Computed values

| Formula | Symmetry | Case | Method | Mean linear thermal expansion coefficient at 300 K [10⁻⁶/K] | Mean Grüneisen parameter at 300 K | Heat capacity at constant pressure at 300 K [J/(mol K)] | Entropy at 298.15 K [J/(mol K)] | lab value |
|---|---|---|---|---|---|---|---|---|
| L12 Cu3Pd | Pm-3m | - | PET-OMAD-S (machine-learned potential) | 13.91 | 2.141 | 97.04 | 133.36 | - |
| cubic Sr3CaTe4 | Pm-3m, cubic | - | PET-OMAD-S (machine-learned potential) | 21.05 | 1.897 | 202.24 | 358.40 | - |
| zinc-blende SiGe | F-43m, cubic | - | PET-OMAD-S (machine-learned potential) | 3.750 | 0.508 | 43.30 | 51.94 | - |
| monoclinic MgZnSe2 | Cm, monoclinic | - | GGA-PBEsol | 4.947 | 0.515 | 93.48 | 141.12 | - |
| cubic Ta3Nb | Fm-3m, cubic | - | GGA-PBEsol | 6.740 | 1.743 | 101.28 | 159.00 | - |
| W | Im-3m | - | PET-OMAD-S (machine-learned potential) | 5.191 | 1.824 | 24.00 | 33.85 | linear thermal expansion coefficient 4.5 10⁻⁶/K (bcc, wire), Grüneisen parameter 1.54 (293 K), heat capacity 23.9 J/(mol K) (bcc, 273 K), standard entropy 32.6 J/(mol K) (298.15 K, evaluated compilation) |
| B3 beryllium selenide (BeSe) | - | - | PET-OMAD-S (machine-learned potential) | 7.080 | 0.831 | 39.68 | 43.84 | - |
| Au | Fm-3m | - | LDA | 13.27 | 3.179 | 25.58 | 46.92 | linear thermal expansion coefficient 14.3 10⁻⁶/K (face-centred cubic, 300 K, literature experimental value), Grüneisen parameter 3.05, heat capacity 25.4 J/(mol K) (bulk), standard entropy 47.5 J/(mol K) (fcc, 298 K) |
| B1 aluminium nitride (AlN) | - | - | GGA-PBEsol | 6.937 | 1.692 | 32.60 | 20.76 | AlN (P63mc): heat capacity 30.6 J/(mol K) (ceramic), standard entropy 20.17 J/(mol K) (298.15 K); AlN (wurtzite, P63mc): linear thermal expansion coefficient 4.8 10⁻⁶/K (ceramic, 298 to 873 K) |
| LiZnN | F-43m | - | PET-OMAD-S (machine-learned potential) | 13.65 | 1.512 | 58.41 | 53.52 | - |
| cubic CdPb3F8 | Pm-3m, cubic | - | PET-OMAD-S (machine-learned potential) | 26.50 | 2.646 | 298.7 | 423.4 | - |
| sphalerite (zinc monosulfide) (ZnS) | - | - | GGA-PBEsol | 6.710 | 0.824 | 45.18 | 58.56 | linear thermal expansion coefficient 6.3 10⁻⁶/K (273 K, multispectral grade), Grüneisen parameter -0.14 (zincblende, low-temperature limit, from thermal expansion), heat capacity 11 cal/(mol K) (sphalerite, 298 K), standard entropy 57.7 J/(mol K) (cubic, 298 K) |
| defect chalcopyrite mercury gallium sulfide (HgGa2S4) | - | - | PET-OMAD-S (machine-learned potential) | 7.411 | 0.511 | 158.76 | 227.57 | - |
| ScNi | Pm-3m | at 12 GPa | PET-OMAD-S (machine-learned potential) | 8.340 | 1.423 | 46.86 | 62.00 | - |
| CsCl-type rhodium aluminide (RhAl) | - | - | GGA-PBEsol | 8.662 | 1.953 | 45.46 | 49.92 | - |
| B2 ruthenium monoaluminide (RuAl) | - | - | GGA-PBEsol | 7.916 | 1.836 | 45.90 | 50.60 | - |
| Ir (iridium) | - | - | PET-OMAD-S (machine-learned potential) | 6.880 | 2.817 | 24.30 | 34.24 | linear thermal expansion coefficient 6.8 10⁻⁶/K (approximate design value), Grüneisen parameter 1.97, heat capacity 25 J/(mol K) (fcc), standard entropy 36.4 J/(mol K) (fcc, 298 K) |
| ZnO | Cmc21 | - | GGA-PBEsol | 3.116 | 0.482 | 40.30 | 45.34 | ZnO (P63mc): Grüneisen parameter 0.81; ZnO (wurtzite, P63mc): heat capacity 40.2 J/(mol K) (298 K); ZnO (zincite, P63mc): linear thermal expansion coefficient 4 10⁻⁶/K, standard entropy 43.9 J/(mol K) (298 K) |
| tetragonal ZnCdTe2 | P-4m2, tetragonal | - | PET-OMAD-S (machine-learned potential) | 7.780 | 0.777 | 97.32 | 175.36 | - |
| CsCl-type YIn | - | - | GGA-PBEsol | 15.03 | 1.790 | 50.54 | 87.92 | - |
| rock-salt rubidium fluoride (RbF) | Fm-3m, cubic | - | LDA | 25.01 | 1.502 | 49.28 | 75.82 | linear thermal expansion coefficient 34 10⁻⁶/K (NaCl structure, 298 K, dilatometer), Grüneisen parameter 1.43, heat capacity 12.6 cal/(mol K) (298 K), standard entropy 75.3 J/(mol K) (rock-salt, 298 K) |
| cubic BAs | F-43m | - | GGA-PBE | 4.346 | 0.836 | 34.82 | 32.04 | linear thermal expansion coefficient 3.6 10⁻⁶/K (zincblende), Grüneisen parameter 0.84 (300 K, from measured expansion), heat capacity 34.98 J/(mol K) (300 K, handbook value), standard entropy 31.5 J/(mol K) (298 K) |
| cubic BaF2 | Fm-3m | - | GGA-PBEsol | 18.00 | 1.684 | 71.64 | 95.43 | Grüneisen parameter 1.57 (CaF2 structure, thermodynamic), heat capacity 71.19 J/(mol K) (298.15 K, evaluated compilation), standard entropy 23.03 cal/(mol K) (298 K) |
| B1 scandium(III) nitride (ScN) | - | - | PET-OMAD-S (machine-learned potential) | 7.953 | 1.651 | 37.84 | 29.60 | linear thermal expansion coefficient 8.4 10⁻⁶/K (face-centred cubic, 293 to 1343 K), heat capacity 37 J/(mol K), standard entropy 29.7 J/(mol K) (cubic, 298 K) |